| Element | Atomic electron affinity (eV) |
|---|---|
| krypton | unbound |
| platinum | 2.13 |